Computed values

When BaMgAu2Sn (I-4m2) is calculated with r2SCAN, the elastic constant (C11) is 96.9 GPa, the elastic constant (C12) is 34.5 GPa, the elastic constant (C13) is 51.9 GPa, the elastic constant (C33) is 79.4 GPa, the elastic constant (C44) is 27.9 GPa and the elastic constant (C66) is 13.4 GPa.
When a (11-20) thin film of NiAuIn2 (about 8 Å thick, with Al for the outermost In) is calculated with r2SCAN, the density of states within about 0.2 eV of the Fermi level is 0.447 states/eV per atom.
We ran r2SCAN on Rh2In (Pnma) and found that its plasma frequency is 3.33 eV, its rms Fermi velocity is 2.71 ×10⁵ m/s, its resistivity times mean free path is 13.2 ×10⁻¹⁶ Ω m², its lowest plasma frequency is 2.91 eV, its highest plasma frequency is 3.60 eV and its resistivity times mean free path along best axis is 11.5 ×10⁻¹⁶ Ω m².
When a MoTeSe/PtSe2 heterobilayer is calculated with r²SCAN+rVV10 with HSE06 band edges (remark: this method failed a lab check: barrier for holes), the hole barrier from the lower sheet into the upper is -0.0624 eV.
When RbSrZnF6 (Imma) is calculated with r2SCAN, the electrons per atom (filled shells, Rb 4p) is 6.0, the band centre from the valence band top (filled shells, Rb 4p) is -6.82 eV, the electrons per atom (filled shells, Zn 3d) is 9.7, the band centre from the valence band top (filled shells, Zn 3d) is -4.63 eV, the electrons per atom (filled shells, F 2p) is 5.7 and the band centre from the valence band top (filled shells, F 2p) is -1.54 eV.
We ran optB88-vdW on NbOFBr2 (C2) and found that its hole mass (harmonic mean over directions) is 1.526 m_e.
When HfGe3O8 (C2/m) is calculated with PET-OMat-S (machine-learned potential), the mean lattice thermal conductivity at 300 K is 9.830 W/(m K) and the mean lattice thermal conductivity at 300 K with a single isotope of each element is 9.989 W/(m K).
We ran r2SCAN on BaAl4S7 (Pmn21) and found that its formation energy is -1.53 eV per atom.
Experiment gives Te (P3121) a band gap of 0.34 eV (crystalline Te). When Te (P3121) is calculated with HSE03, the calculated smallest direct gap is 0.788 eV.
We ran HSE06 on Sr3Ga2O6 (I4/mmm) and found that its calculated least direct gap is 3.57 eV.
When CaNiAgGe (P4/nmm) is calculated with r2SCAN, the quadrupole coupling size (Ge) is 25.4 MHz and the highest NQR line (Ge) is 4.24 MHz.
When the (102) face of palladium monotelluride (PdTe) (P4_2/m) is calculated with r²SCAN+rVV10, the surface energy is 0.73 J/m².
We ran r²SCAN+rVV10 on YRhBi2 (P4/nmm) and found that its nearest neighbours (Rh–Bi) is 2.75 Å, its nearest neighbours (Y–Rh) is 3.13 Å and its nearest neighbours (Bi–Bi) is 3.21 Å.
We ran r²SCAN+rVV10 with HSE06 band edges on the monoclinic Ba2TiO4(10-1)/cubic KCl(110) heterointerface and found that its valence offset (film less substrate) is 1.06 eV and its conduction offset (film less substrate) is 0.23 eV.
We ran rev-vdW-DF2 on platinum (Pt) (R-3m) and found that its density of states within about 0.2 eV of the Fermi level is 1.902 states/eV per atom, its mean Fermi velocity is 3.404 10⁵ m/s and its energy relative to the fcc structure is 39.76 meV/atom.
We ran r²SCAN+rVV10 with HSE06 band edges on the monoclinic InTaO4(11-1)/monoclinic SrSiO3(10-1) heterointerface and found that its valence offset (film less substrate) is 0.41 eV and its conduction offset (film less substrate) is -0.69 eV.
We ran r²SCAN+rVV10 on La6Ge2AsSe3 (C2/m) and found that its states at the Fermi level per eV per atom of its element (La 5d) is 0.31, its states at the Fermi level per eV per atom of its element (La 4f) is 0.042, its states at the Fermi level per eV per atom of its element (Ge 4s) is 0.001, its states at the Fermi level per eV per atom of its element (Ge 4p) is 0.11, its states at the Fermi level per eV per atom of its element (As 4s) is 0.001 and its states at the Fermi level per eV per atom of its element (As 4p) is 0.045.
We ran r2SCAN on Ba2ScO3F (P4/nmm) and found that its electron effective mass is 0.63 electron masses.
We ran HSE06 on ReO2Br2 (I4/mmm) and found that its calculated band gap is 0.00 eV.
We ran r2SCAN on Co5Ni (Cmmm) and found that its states at the Fermi level is 0.83 per eV per atom.
We ran r2SCAN on Rh5Ga4Sn (P4/mmm) and found that its bulk modulus is 197 GPa.
We ran r2SCAN on Ag5SF4 (I4/m) and found that its magnetic moment is 0.00 μB per atom.
When BiFeO3 (R3c) is measured, the bulk modulus is 100 GPa (powder, synchrotron XRD in a diamond anvil cell at room temperature). When β-BFO (Pnma) is calculated with r²SCAN+rVV10, the bulk modulus is 186 GPa.
When MnN2O2 (P21/m) is calculated with r²SCAN+rVV10, the electron mass within layers is 7.0 m_e, the electron density of states mass is 12 m_e, the effective density of conduction states at 300 K is 1.1e+21 per cm³, the distance to the next conduction band of its spin is 0.00 eV, the hole mass is 9.4 m_e and the hole mass within layers is 6.2 m_e.
When RbYTe2 (R3m) is calculated with PET-OMat-S (machine-learned potential), the lowest optical phonon at the zone centre (negative if imaginary) is 57.63 cm⁻¹.
We ran r2SCAN on Sr4AgO6 (C2/c) and found that its largest atomic moment is 0.28 μB, its magnetisation is 0.00 T and its lead of parallel spins over the best other order is -3 meV per magnetic atom.
When the (010) face of SrCaYRuO6 (Pc) (O-terminated, with O and Ca beneath) is calculated with r2SCAN, the surface energy is 1.31 J/m².
We ran r²SCAN+rVV10 on BiCdO2I (P2_1/m) and found that its distance to the next valence band is 0.25 eV.
When La3ScI4Br4 (Cm) is calculated with vdW-DF-C09, the density of states within about 0.4 eV of the Fermi level is 0.690 states/eV per atom and the energy of mixing from ScIBr and LaIBr in the P21/m structure is 17.00 meV/atom.
When substitutional O on the P site (OP) in BaP10 (Cmc2_1) (site 4a at 0 0.19 0.58) is calculated with HSE06, the transition level above valence band (+1/-1) is 1.12 eV and the transition level below conduction band (+1/-1) is 0.82 eV.
When RbAg2FeV2O8 (P-3) is calculated with r²SCAN+U, the highest phonon frequency is 960 cm-1, the highest longitudinal phonon frequency at gamma is 951 cm-1, the mean phonon frequency is 327 cm-1, the Debye temperature of the mean phonon frequency is 628 K, the widest phonon gap is 269 cm-1 and the zero point energy is 60.8 meV/atom.
We ran r²SCAN+rVV10 on Rb3NaNp2Te6 (C2/m) and found that its electron density of states mass is 14 m_e, its effective density of conduction states at 300 K is 1.3e+21 per cm³, its distance to the next conduction band of its spin is 0.04 eV, its hole mass is 8.5 m_e, its hole density of states mass is 7.9 m_e and its effective density of valence states at 300 K is 5.6e+20 per cm³.